Simulation summary

monoclinic calcium manganese nitride (Ca2MnN3) [C2/c] | DFT-r2SCAN | constant-volume heat capacity at 50 K: 15.6 J/(mol K) | constant-volume heat capacity at 100 K: 50.4 J/(mol K) | constant-volume heat capacity at 200 K: 94.8 J/(mol K) | constant-volume heat capacity at 298 K: 115.8 J/(mol K) | constant-volume heat capacity at 600 K: 138.6 J/(mol K) | constant-volume heat capacity at 1000 K: 145.2 J/(mol K)
tetragonal calcium gold fluoride (CaAu2F8) [I422] | DFT-r2SCAN | constant-volume heat capacity at 50 K: 59 J/(mol K) | constant-volume heat capacity at 100 K: 125 J/(mol K) | constant-volume heat capacity at 200 K: 197 J/(mol K) | constant-volume heat capacity at 298 K: 230 J/(mol K) | constant-volume heat capacity at 600 K: 261 J/(mol K) | constant-volume heat capacity at 1000 K: 270 J/(mol K)
rhombohedral B4 Mn3 O12 Y1 [R3] | r2SCAN+U | constant-volume heat capacity at 50 K: 32 J/(mol K) | constant-volume heat capacity at 100 K: 114 J/(mol K) | constant-volume heat capacity at 200 K: 240 J/(mol K) | constant-volume heat capacity at 298 K: 314 J/(mol K) | constant-volume heat capacity at 600 K: 422 J/(mol K) | constant-volume heat capacity at 1000 K: 466 J/(mol K)
orthorhombic NaH2PO4·2H2O [P212121] | DFT-r2SCAN | constant-volume heat capacity at 50 K: 35 J/(mol K) | constant-volume heat capacity at 100 K: 83 J/(mol K) | constant-volume heat capacity at 200 K: 140 J/(mol K) | constant-volume heat capacity at 298 K: 179 J/(mol K) | constant-volume heat capacity at 600 K: 246 J/(mol K) | constant-volume heat capacity at 1000 K: 286 J/(mol K)
hexagonal chromium aluminum carbide (Cr3AlC2) [P63/mmc] | DFT-r2SCAN | constant-volume heat capacity at 50 K: 9.6 J/(mol K) | constant-volume heat capacity at 100 K: 43.8 J/(mol K) | constant-volume heat capacity at 200 K: 90.6 J/(mol K) | constant-volume heat capacity at 298 K: 114.6 J/(mol K) | constant-volume heat capacity at 600 K: 138.6 J/(mol K) | constant-volume heat capacity at 1000 K: 145.2 J/(mol K)
monoclinic gallium aluminum telluride (GaAl2Te3) [C2/m] | r2SCAN+rVV10 | constant-volume heat capacity at 50 K: 56.4 J/(mol K) | constant-volume heat capacity at 100 K: 95.4 J/(mol K) | constant-volume heat capacity at 200 K: 128.4 J/(mol K) | constant-volume heat capacity at 298 K: 139.2 J/(mol K) | constant-volume heat capacity at 600 K: 147.0 J/(mol K) | constant-volume heat capacity at 1000 K: 148.8 J/(mol K)
orthorhombic La2 Mn1 O2 Se2 [Cmc21] | DFT-r2SCAN | constant-volume heat capacity at 50 K: 53.2 J/(mol K) | constant-volume heat capacity at 100 K: 101.5 J/(mol K) | constant-volume heat capacity at 200 K: 142.8 J/(mol K) | constant-volume heat capacity at 298 K: 157.5 J/(mol K) | constant-volume heat capacity at 600 K: 170.1 J/(mol K) | constant-volume heat capacity at 1000 K: 172.9 J/(mol K)
K2ZrO3 [Pnma] | DFT-r2SCAN | constant-volume heat capacity at 50 K: 33.0 J/(mol K) | constant-volume heat capacity at 100 K: 71.4 J/(mol K) | constant-volume heat capacity at 200 K: 108.6 J/(mol K) | constant-volume heat capacity at 298 K: 126.0 J/(mol K) | constant-volume heat capacity at 600 K: 142.2 J/(mol K) | constant-volume heat capacity at 1000 K: 147.0 J/(mol K)
orthorhombic O1 Sb2 Sr3 [Cmcm] | r2SCAN+rVV10 | constant-volume heat capacity at 50 K: 67.8 J/(mol K) | constant-volume heat capacity at 100 K: 107.4 J/(mol K) | constant-volume heat capacity at 200 K: 133.2 J/(mol K) | constant-volume heat capacity at 298 K: 141.0 J/(mol K) | constant-volume heat capacity at 600 K: 147.6 J/(mol K) | constant-volume heat capacity at 1000 K: 148.8 J/(mol K)
lanarkite-type dilead molybdate (Pb2MoO5) | DFT-r2SCAN | constant-volume heat capacity at 50 K: 62.4 J/(mol K) | constant-volume heat capacity at 100 K: 100.0 J/(mol K) | constant-volume heat capacity at 200 K: 140.8 J/(mol K) | constant-volume heat capacity at 298 K: 161.6 J/(mol K) | constant-volume heat capacity at 600 K: 186.4 J/(mol K) | constant-volume heat capacity at 1000 K: 194.4 J/(mol K) [measured: heat capacity 172 J/(mol K) (powder, 298.15 K, thermal relaxation calorimetry)]
tetragonal Co1 Cu2 O2 S2 Sr2 [I4/mmm] | DFT-r2SCAN | constant-volume heat capacity at 50 K: 63.9 J/(mol K) | constant-volume heat capacity at 100 K: 129.6 J/(mol K) | constant-volume heat capacity at 200 K: 184.5 J/(mol K) | constant-volume heat capacity at 298 K: 203.4 J/(mol K) | constant-volume heat capacity at 600 K: 218.7 J/(mol K) | constant-volume heat capacity at 1000 K: 222.3 J/(mol K)
monoclinic lithium gold iodide (LiAuI4) [P21/c] | r2SCAN+rVV10 | constant-volume heat capacity at 50 K: 82.2 J/(mol K) | constant-volume heat capacity at 100 K: 120.6 J/(mol K) | constant-volume heat capacity at 200 K: 141.0 J/(mol K) | constant-volume heat capacity at 298 K: 145.8 J/(mol K) | constant-volume heat capacity at 600 K: 148.8 J/(mol K) | constant-volume heat capacity at 1000 K: 149.4 J/(mol K)
tetragonal Cu1 In3 P2 Te2 [P-4m2] | r2SCAN+rVV10 | constant-volume heat capacity at 50 K: 74.4 J/(mol K) | constant-volume heat capacity at 100 K: 130.4 J/(mol K) | constant-volume heat capacity at 200 K: 173.6 J/(mol K) | constant-volume heat capacity at 298 K: 187.2 J/(mol K) | constant-volume heat capacity at 600 K: 196.0 J/(mol K) | constant-volume heat capacity at 1000 K: 198.4 J/(mol K)
rock-salt magnesium selenide (MgSe) [Fm-3m] | DFT-r2SCAN | constant-volume heat capacity at 50 K: 13.2 J/(mol K) | constant-volume heat capacity at 100 K: 31.6 J/(mol K) | constant-volume heat capacity at 200 K: 43.8 J/(mol K) | constant-volume heat capacity at 298 K: 47.0 J/(mol K) | constant-volume heat capacity at 600 K: 49.2 J/(mol K) | constant-volume heat capacity at 1000 K: 49.6 J/(mol K) [measured: heat capacity 47.98 J/(mol K) (rock salt, 298 K)]
tetragonal bismuth gallium chromium oxide (BiGaCrO6) [P42nm] | DFT-r2SCAN | constant-volume heat capacity at 50 K: 19.8 J/(mol K) | constant-volume heat capacity at 100 K: 63.0 J/(mol K) | constant-volume heat capacity at 200 K: 132.3 J/(mol K) | constant-volume heat capacity at 298 K: 170.1 J/(mol K) | constant-volume heat capacity at 600 K: 207.9 J/(mol K) | constant-volume heat capacity at 1000 K: 217.8 J/(mol K)
monoclinic barium magnesium gallium nitride (BaMg2Ga2N4) [Cm] | DFT-r2SCAN | constant-volume heat capacity at 50 K: 26.1 J/(mol K) | constant-volume heat capacity at 100 K: 70.2 J/(mol K) | constant-volume heat capacity at 200 K: 136.8 J/(mol K) | constant-volume heat capacity at 298 K: 172.8 J/(mol K) | constant-volume heat capacity at 600 K: 208.8 J/(mol K) | constant-volume heat capacity at 1000 K: 218.7 J/(mol K)
tetragonal nickel palladium germanide (NiPdGe) [P4/nmm] | DFT-r2SCAN | constant-volume heat capacity at 50 K: 20.1 J/(mol K) | constant-volume heat capacity at 100 K: 46.2 J/(mol K) | constant-volume heat capacity at 200 K: 64.8 J/(mol K) | constant-volume heat capacity at 298 K: 69.9 J/(mol K) | constant-volume heat capacity at 600 K: 73.5 J/(mol K) | constant-volume heat capacity at 1000 K: 74.4 J/(mol K)
orthorhombic indium rhodium sulfide (In2RhS4) [Imma] | DFT-r2SCAN | constant-volume heat capacity at 50 K: 42.7 J/(mol K) | constant-volume heat capacity at 100 K: 93.8 J/(mol K) | constant-volume heat capacity at 200 K: 144.2 J/(mol K) | constant-volume heat capacity at 298 K: 159.6 J/(mol K) | constant-volume heat capacity at 600 K: 170.8 J/(mol K) | constant-volume heat capacity at 1000 K: 172.9 J/(mol K)
BaCo(PO4)2 [R-3] | r2SCAN+U | constant-volume heat capacity at 50 K: 31 J/(mol K) | constant-volume heat capacity at 100 K: 78 J/(mol K) | constant-volume heat capacity at 200 K: 151 J/(mol K) | constant-volume heat capacity at 298 K: 197 J/(mol K) | constant-volume heat capacity at 600 K: 260 J/(mol K) | constant-volume heat capacity at 1000 K: 283 J/(mol K)
beta-PbO2 [P42/mnm] | DFT-r2SCAN | constant-volume heat capacity at 50 K: 15.0 J/(mol K) | constant-volume heat capacity at 100 K: 31.5 J/(mol K) | constant-volume heat capacity at 200 K: 51.0 J/(mol K) | constant-volume heat capacity at 298 K: 61.2 J/(mol K) | constant-volume heat capacity at 600 K: 70.8 J/(mol K) | constant-volume heat capacity at 1000 K: 73.2 J/(mol K) [measured: heat capacity 64.64 J/(mol K) (298 K)]
PbCl2-type thorium(IV) sulfide (ThS2) [Pnma] | DFT-r2SCAN | constant-volume heat capacity at 50 K: 20.4 J/(mol K) | constant-volume heat capacity at 100 K: 43.2 J/(mol K) | constant-volume heat capacity at 200 K: 63.3 J/(mol K) | constant-volume heat capacity at 298 K: 69.0 J/(mol K) | constant-volume heat capacity at 600 K: 73.2 J/(mol K) | constant-volume heat capacity at 1000 K: 74.4 J/(mol K) [measured: heat capacity 70.5 J/(mol K)]
matlockite-type strontium chlorofluoride (SrClF) | DFT-r2SCAN | constant-volume heat capacity at 50 K: 18.6 J/(mol K) | constant-volume heat capacity at 100 K: 44.7 J/(mol K) | constant-volume heat capacity at 200 K: 64.2 J/(mol K) | constant-volume heat capacity at 298 K: 69.6 J/(mol K) | constant-volume heat capacity at 600 K: 73.5 J/(mol K) | constant-volume heat capacity at 1000 K: 74.4 J/(mol K)
akimotoite (magnesium metasilicate) (MgSiO3) | DFT-r2SCAN | constant-volume heat capacity at 50 K: 2.0 J/(mol K) | constant-volume heat capacity at 100 K: 15.0 J/(mol K) | constant-volume heat capacity at 200 K: 52.0 J/(mol K) | constant-volume heat capacity at 298 K: 78.0 J/(mol K) | constant-volume heat capacity at 600 K: 109.0 J/(mol K) | constant-volume heat capacity at 1000 K: 118.5 J/(mol K) [measured: heat capacity 78 J/(mol K) (ilmenite, 300 K)]
orthorhombic intermetallic MnCo6Al5 [Cmmm] | DFT-r2SCAN | constant-volume heat capacity at 50 K: 23 J/(mol K) | constant-volume heat capacity at 100 K: 109 J/(mol K) | constant-volume heat capacity at 200 K: 220 J/(mol K) | constant-volume heat capacity at 298 K: 258 J/(mol K) | constant-volume heat capacity at 600 K: 288 J/(mol K) | constant-volume heat capacity at 1000 K: 295 J/(mol K)